Computed values

zinc-blende AlN, temperature: 300 by HSE06 hybrid DFT -> lattice contribution to the thermal conductivity at 300 K, maximum over all directions (Boltzmann transport, HSE06) 313.60 W/(m K), directionally averaged lattice thermal conductivity κ_L of the isotopically pure crystal at 300 K from the HSE06 phonon BTE 313.93 W/(m K), 4ph share of the total scattering rate of heat-carrying phonons at 300 K (HSE06 phonon BTE) 2.0 %, Λ_50 at 300 K (phonon BTE, HSE06) 168.2 nm, κ_ph(300 K) along a from HSE06 Boltzmann transport calculations 313.60 W/(m K), bb component of the lattice thermal conductivity tensor at 300 K (BTE with HSE06 force constants) 313.60 W/(m K) [measured: AlN (hexagonal, P63mc): thermal conductivity 285 W/(m K)]
ZnGa₂O₄ spinel, temperature: 300 by HSE06 hybrid DFT -> lattice contribution to the thermal conductivity at 300 K, maximum over all directions (Boltzmann transport, HSE06) 23.35 W/(m K), directionally averaged lattice thermal conductivity κ_L of the isotopically pure crystal at 300 K from the HSE06 phonon BTE 23.71 W/(m K), 4ph share of the total scattering rate of heat-carrying phonons at 300 K (HSE06 phonon BTE) 4.1 %, Λ_50 at 300 K (phonon BTE, HSE06) 182.0 nm, κ_ph(300 K) along a from HSE06 Boltzmann transport calculations 23.35 W/(m K), bb component of the lattice thermal conductivity tensor at 300 K (BTE with HSE06 force constants) 23.35 W/(m K) [measured: thermal conductivity 22.1 W/(m K) (single crystal, 295 K, laser flash diffusivity)]
Ag4SiO4 (P42/n) by HSE06 hybrid DFT -> lattice contribution to the thermal conductivity at 300 K, maximum over all directions (Boltzmann transport, HSE06) 1.37 W/(m K)
orthorhombic Y₃O₄Br (No. 63) by HSE06 hybrid DFT -> lattice contribution to the thermal conductivity at 300 K, maximum over all directions (Boltzmann transport, HSE06) 7.17 W/(m K)
tetragonal LiCuO (No. 139), temperature: 300 by HSE06 hybrid DFT -> lattice contribution to the thermal conductivity at 300 K, maximum over all directions (Boltzmann transport, HSE06) 7.57 W/(m K), directionally averaged lattice thermal conductivity κ_L of the isotopically pure crystal at 300 K from the HSE06 phonon BTE 7.15 W/(m K), 4ph share of the total scattering rate of heat-carrying phonons at 300 K (HSE06 phonon BTE) 11.1 %, Λ_50 at 300 K (phonon BTE, HSE06) 45.3 nm, κ_ph(300 K) along a from HSE06 Boltzmann transport calculations 7.57 W/(m K), bb component of the lattice thermal conductivity tensor at 300 K (BTE with HSE06 force constants) 7.57 W/(m K)
HfSiO4 (I41/amd), temperature: 300 by HSE06 hybrid DFT -> lattice contribution to the thermal conductivity at 300 K, maximum over all directions (Boltzmann transport, HSE06) 22.22 W/(m K), directionally averaged lattice thermal conductivity κ_L of the isotopically pure crystal at 300 K from the HSE06 phonon BTE 20.11 W/(m K), 4ph share of the total scattering rate of heat-carrying phonons at 300 K (HSE06 phonon BTE) 3.2 %, Λ_50 at 300 K (phonon BTE, HSE06) 82.6 nm, κ_ph(300 K) along a from HSE06 Boltzmann transport calculations 18.85 W/(m K), bb component of the lattice thermal conductivity tensor at 300 K (BTE with HSE06 force constants) 18.85 W/(m K) [measured: thermal conductivity 13.3 W/(m K) (polycrystal, 97.6% dense, 303 K, laser flash and hot disk)]
YAlO3 (Pnma), temperature: 300 by HSE06 hybrid DFT -> lattice contribution to the thermal conductivity at 300 K, maximum over all directions (Boltzmann transport, HSE06) 11.88 W/(m K), directionally averaged lattice thermal conductivity κ_L of the isotopically pure crystal at 300 K from the HSE06 phonon BTE 10.98 W/(m K), 4ph share of the total scattering rate of heat-carrying phonons at 300 K (HSE06 phonon BTE) 3.6 %, Λ_50 at 300 K (phonon BTE, HSE06) 73.1 nm, κ_ph(300 K) along a from HSE06 Boltzmann transport calculations 9.56 W/(m K), bb component of the lattice thermal conductivity tensor at 300 K (BTE with HSE06 force constants) 11.88 W/(m K) [measured: thermal conductivity 11 W/(m K) (orthorhombic, single crystal, 300 K, undoped)]
ceria (CeO2) (Fm-3m), temperature: 300 by HSE06 hybrid DFT -> lattice contribution to the thermal conductivity at 300 K, maximum over all directions (Boltzmann transport, HSE06) 13.39 W/(m K), directionally averaged lattice thermal conductivity κ_L of the isotopically pure crystal at 300 K from the HSE06 phonon BTE 13.40 W/(m K), 4ph share of the total scattering rate of heat-carrying phonons at 300 K (HSE06 phonon BTE) 5.1 %, Λ_50 at 300 K (phonon BTE, HSE06) 7.3 nm, κ_ph(300 K) along a from HSE06 Boltzmann transport calculations 13.39 W/(m K), bb component of the lattice thermal conductivity tensor at 300 K (BTE with HSE06 force constants) 13.39 W/(m K) [measured: thermal conductivity 12.1 W/(m K) (cubic)]
tetragonal Y₂VO₄(AsO₄) (No. 119) by HSE06 hybrid DFT -> lattice contribution to the thermal conductivity at 300 K, maximum over all directions (Boltzmann transport, HSE06) 11.06 W/(m K)
triclinic ZnCrF₅ (No. 2), temperature: 300 by HSE06 hybrid DFT (remark: without scattering by spins) -> lattice contribution to the thermal conductivity at 300 K, maximum over all directions (Boltzmann transport, HSE06) 1.92 W/(m K), directionally averaged lattice thermal conductivity κ_L of the isotopically pure crystal at 300 K from the HSE06 phonon BTE 1.56 W/(m K), κ_ph(300 K) along a from HSE06 Boltzmann transport calculations 1.53 W/(m K), bb component of the lattice thermal conductivity tensor at 300 K (BTE with HSE06 force constants) 1.45 W/(m K), phonon thermal conductivity along c at 300 K from Boltzmann transport calculations with the HSE06 hybrid functional 1.59 W/(m K)